Calculated properties

Compound  Symmetry  System  observed  Method  Remark  Result
a-Hf0.8Sc0.2O1.38N0.35 on GaN  -  -  -  r2SCAN with hybrid band edges  a learned potential made the glass  valence-edge offset (hole barrier) 0.328 eV
BaLaIr  P-3m1, #164  -  -  r2SCAN+rVV10  -  DOS(EF) 0.63 per eV per atom
SrNi2Al9  P6/mmm, #191  -  -  r2SCAN  -  interband part of Im ε(ω) at a photon energy of 0.5 eV 50; interband part of Im ε(ω) at a photon energy of 0.75 eV 32; interband part of Im ε(ω) at a photon energy of 1 eV 22; interband part of Im ε(ω) at a photon energy of 1.25 eV 31; interband part of Im ε(ω) at a photon energy of 1.5 eV 32; interband part of Im ε(ω) at a photon energy of 2 eV 41
Ca3PI3  I4132, #214  -  -  r2SCAN+rVV10  -  ∂Eg/∂p -73.8 meV/GPa; theoretical change in band gap per unit volumetric strain 2.04 eV; theoretical V(∂Eg^dir/∂V) 2.04 eV; B 27.6 GPa
FeB4  P63/mmc  -  -  r2SCAN  -  (ρλ)_max (worst transport axis) 13.7 ×10⁻¹⁶ Ω m²; transport spin polarization -6 %
CaSn4S5  Immm, #71  -  -  r2SCAN  -  mean atomic volume 24.4 Å³ per atom
BaFePdP2  F222, #22  -  -  PBEsol+DMFT  -  largest long-lived d-shell local moment in the paramagnetic state 1.160 Bohr magnetons; largest instantaneous d-shell magnetic moment 2.039 Bohr magnetons; quasiparticle mass renormalization 2.288
ZnBe3Te4  P-43m, #215  -  -  r2SCAN+rVV10  -  hydrogenic donor binding energy 59.5 meV; donor Bohr radius 13.8 Å; static dielectric constant for point-charge screening 8.8
W2Mn3Si  P63/mmc  -  -  r2SCAN  -  absorptive part ε2 of the interband dielectric function averaged from 800 to 2500 nm 56
delafossite silver aluminate  R-3m, #166  -  -  r2SCAN  -  modulus of elasticity in shear 63.0 GPa; elastic modulus 169 GPa; Poisson ratio 0.34; volumetric mass density 6.29 g cm⁻³; B 172 GPa; universal anisotropic index 7.9
Rb8Pt2As3P  Cm, #8  -  -  PBEsol  -  formation energy from the elements -0.33 eV atom⁻¹
In2AlF6  C2/m, #12  (010) face, 14.5 Å thick film  -  SG4  doubtful  work function φ 5.48 eV
MgSc2SnO6  R3, #146  -  -  r2SCAN  without LO-TO splitting  highest optical phonon frequency at Γ 650 cm^-1
SrRh(BO3)2  R-3, #148  -  -  r2SCAN  -  Re εr at 633 nm wavelength 4.7; imaginary part of the dielectric function at 633 nm 0.97
amorphous Si0.58Al0.16Ti0.15B0.11Ox  -  -  -  r2SCAN+rVV10  a learned potential made the glass; the cells have voids  dielectric constant (electronic part) 2.49; static dielectric constant (electronic + ionic) 5.14
RhPtZn2  P4/mmm, #123  -  -  r2SCAN  metallic, and in good metals electrons carry most of the heat  K/μ 2.62; longitudinal wave velocity 4.78 km s⁻¹; speed of sound (transverse waves) 2.40 km s⁻¹; average speed of sound 2.70 km s⁻¹; Debye temp. 336 K; κ_min 0.93 W m⁻¹ K⁻¹
tungsten dioxide (WO2)  Fm-3m, #225  -  WO2 (P21/c): density = 11.05 g/cm³  r2SCAN+U  -  volumetric mass density 11.78 g cm⁻³
Y2MgIrO6  R3, #146  -  -  r2SCAN  -  largest local spin moment inside an integration sphere 0.47 Bohr magnetons
Ga5P3Se2S  Pmm2, #25  -  -  r2SCAN  -  low-frequency dielectric constant 10.7
sodium oxide (Na2O)  Fm-3m, #225  -  bulk modulus = 55.6 GPa (synchrotron powder X-ray diffraction in a diamond anvil cell)  r2SCAN  -  incompressibility 53 GPa
Mn2C  I4/mcm, #140  lattice parameters set to Mn2B values  -  LDA  -  theoretical energy gap 0.00 eV
L12 TiIr3  Pm-3m, #221  -  -  r2SCAN  -  formation energy from the elements -0.78 eV atom⁻¹
CoSbS3  Pnma, #62  Co_i  -  HSE06  -  double donor level (+1/+2) above Ev 0.36 eV; double donor level (+1/+2) below Ec 0.69 eV
Cs2ThSnS4  P2/m, #10  -  -  HISS+SOC  -  mean atomic volume 31.3 Å³ per atom